How well do first-principles methods describe NiAs-type CoSb (P63/mmc)?

### Heat capacity at 300 K
| source | value | notes |
|---|---|---|
| DFT-PBEsol | 48.72 J/(K mol CoSb) | calculated |
| PET-OMAD-S (machine-learned potential) | 47.64 J/(K mol CoSb) | calculated |
| expt. | 51.2 J/(mol K) | heat capacity, 290 to 373 K, mean over 17-100 C |

### Volume
| source | value | notes |
|---|---|---|
| PET-OMat-S (machine-learned potential) | 16.95 Å³/atom | calculated |
| PET-OMAD-S (machine-learned potential) | 16.26 Å³/atom | calculated |
| SevenNet-0 (machine-learned potential) | 16.94 Å³/atom | calculated |
| DFT-PBE | 16.93 Å³/atom | calculated |
| AM05 | 16.36 Å³/atom | calculated |
| DFT-r2SCAN | 16.52 Å³/atom | calculated |
| DFT-PBEsol | 16.2 Å³/atom | calculated |
| DFT (LDA) | 15.73 Å³/atom | calculated |
| r2SCAN+rVV10 | 16.35 Å³/atom | calculated |
| expt. | 16.79 Å³/atom | diffraction |
| expt. | 17.03 Å³/atom | diffraction |